DFT results

r²SCAN+U run on monoclinic NaSr2Ni2O6 (C2/c) finished: largest site-resolved magnetic moment = 1.95 μ_B, magnetization = 0.00 T, ferromagnetic stabilization energy relative to the lowest competing magnetic order = -6 meV per magnetic atom
DFT-r2SCAN run on In4WO5 (P-1) (remark: the magnetic order is undecided) finished: largest site-resolved magnetic moment = 0.21 μ_B, magnetization = 0.01 T, absolute DOS spin polarization at E_F = 42 %
r²SCAN+rVV10 run on triclinic Ni3GeS5 (P-1) finished: largest site-resolved magnetic moment = 1.37 μ_B, magnetization = 0.00 T, absolute DOS spin polarization at E_F = 0.00 %
DFT-r2SCAN run on hexagonal ZrMnB4 (P6/mmm) finished: largest site-resolved magnetic moment = 2.90 μ_B, magnetization = 0.00 T, absolute DOS spin polarization at E_F = 0.00 %, ferromagnetic stabilization energy relative to the lowest competing magnetic order = -19 meV per magnetic atom
DFT-r2SCAN run on triclinic La7Ga16RuO36 (P1) (remark: the magnetic order is undecided) finished: largest site-resolved magnetic moment = 0.61 μ_B, magnetization = 0.02 T, ferromagnetic stabilization energy relative to the lowest competing magnetic order = 0.0 meV per magnetic atom
DFT-r2SCAN run on cubic TiCr2Al (Fm-3m) finished: largest site-resolved magnetic moment = 3.17 μ_B, magnetization = 0.20 T, absolute DOS spin polarization at E_F = 97 %, ferromagnetic stabilization energy relative to the lowest competing magnetic order = -112 meV per magnetic atom
r²SCAN+U run on triclinic Na4CaFe3(PO4)4 (P-1) (remark: the magnetic order is undecided) finished: largest site-resolved magnetic moment = 3.42 μ_B, magnetization = 0.15 T, ferromagnetic stabilization energy relative to the lowest competing magnetic order = -2 meV per magnetic atom
DFT-r2SCAN run on tetragonal MnAu (P4/mmm) finished: largest site-resolved magnetic moment = 4.20 μ_B, magnetization = 0.00 T, absolute DOS spin polarization at E_F = 0.00 %, ferromagnetic stabilization energy relative to the lowest competing magnetic order = -114.7 meV per magnetic atom; vs experiment: ordered moment 4.6 μB (CsCl type, tetragonally distorted at room temperature, for Mn, extrapolated to 0 K)
r²SCAN+rVV10 run on triclinic Zn2MnWS6 (P1) finished: largest site-resolved magnetic moment = 2.79 μ_B, magnetization = 0.00 T
DFT-r2SCAN run on monoclinic Li2Cu2O3 (P2/m) finished: largest site-resolved magnetic moment = 0.52 μ_B, magnetization = 0.00 T
DFT-r2SCAN run on monoclinic Eu3(BO3)2 (C2/c) finished: largest site-resolved magnetic moment = 6.74 μ_B, magnetization = 1.65 T, ferromagnetic stabilization energy relative to the lowest competing magnetic order = 5 meV per magnetic atom
DFT-r2SCAN run on YHfSn (P4/nmm) (remark: the magnetic order is undecided) finished: largest site-resolved magnetic moment = 0.07 μ_B, magnetization = 0.01 T, absolute DOS spin polarization at E_F = 14 %, ferromagnetic stabilization energy relative to the lowest competing magnetic order = 0.0 meV per magnetic atom
DFT-PBEsol run on PrCr2Si2C (P4/mmm) (remark: 4f moments left out; the magnetic order is undecided) finished: largest site-resolved magnetic moment = 0.45 μ_B, magnetization = 0.13 T, absolute DOS spin polarization at E_F = 26 %, ferromagnetic stabilization energy relative to the lowest competing magnetic order = 4 meV per magnetic atom
r²SCAN+rVV10 run on monoclinic W2O3I4 (C2/m) (remark: the magnetic order is undecided) finished: largest site-resolved magnetic moment = 0.10 μ_B, magnetization = 0.02 T, absolute DOS spin polarization at E_F = 6 %, ferromagnetic stabilization energy relative to the lowest competing magnetic order = -6 meV per magnetic atom
DFT-r2SCAN run on trippkeite copper(II) metaarsenite finished: largest site-resolved magnetic moment = 0.69 μ_B, magnetization = 0.11 T, ferromagnetic stabilization energy relative to the lowest competing magnetic order = 1 meV per magnetic atom; vs experiment: saturation moment per atom 0.15 μB (tetragonal trippkeite (schafarzikite type), 1.85 K, SQUID magnetization)
r²SCAN+rVV10 run on rhombohedral nickel monocarbide (NiC) (R-3m) (remark: the magnetic order is undecided) finished: largest site-resolved magnetic moment = 0.82 μ_B, magnetization = 0.46 T, absolute DOS spin polarization at E_F = 71 %, ferromagnetic stabilization energy relative to the lowest competing magnetic order = 0.0 meV per magnetic atom
r²SCAN+rVV10 run on triclinic YBiCoS5 (P-1) (remark: the magnetic order is undecided) finished: largest site-resolved magnetic moment = 1.00 μ_B, magnetization = 0.07 T, absolute DOS spin polarization at E_F = 99 %, ferromagnetic stabilization energy relative to the lowest competing magnetic order = 0.0 meV per magnetic atom
DFT-r2SCAN run on Cu3Ni4ZrO12 (Im-3) finished: largest site-resolved magnetic moment = 0.93 μ_B, magnetization = 0.32 T, absolute DOS spin polarization at E_F = 100 %, ferromagnetic stabilization energy relative to the lowest competing magnetic order = 67 meV per magnetic atom
DFT-r2SCAN run on trigonal Zr3MnOs2 (P-3m1) finished: largest site-resolved magnetic moment = 3.84 μ_B, magnetization = 0.00 T, absolute DOS spin polarization at E_F = 0.00 %, ferromagnetic stabilization energy relative to the lowest competing magnetic order = -6 meV per magnetic atom
r²SCAN+U+rVV10 run on CuO2 (P21/c) finished: largest site-resolved magnetic moment = 0.63 μ_B, magnetization = 0.00 T, ferromagnetic stabilization energy relative to the lowest competing magnetic order = -42 meV per magnetic atom
DFT-r2SCAN run on monoclinic CsCo4Te4 (C2/m) finished: largest site-resolved magnetic moment = 2.12 μ_B, magnetization = 0.00 T, absolute DOS spin polarization at E_F = 0.00 %, ferromagnetic stabilization energy relative to the lowest competing magnetic order = -37.8 meV per magnetic atom
r²SCAN+U run on monoclinic Ag2NiV2O7 (C2/c) (remark: the magnetic order is undecided) finished: largest site-resolved magnetic moment = 1.70 μ_B, magnetization = 0.00 T, ferromagnetic stabilization energy relative to the lowest competing magnetic order = 0.0 meV per magnetic atom
r²SCAN+rVV10 run on trigonal Co3MnSe4 (P-3m1) finished: largest site-resolved magnetic moment = 4.18 μ_B, magnetization = 0.78 T, absolute DOS spin polarization at E_F = 41 %, ferromagnetic stabilization energy relative to the lowest competing magnetic order = 7 meV per magnetic atom
r²SCAN+rVV10 run on orthorhombic Al2VTe4 (Cmmm) finished: largest site-resolved magnetic moment = 2.54 μ_B, magnetization = 0.00 T, ferromagnetic stabilization energy relative to the lowest competing magnetic order = -20 meV per magnetic atom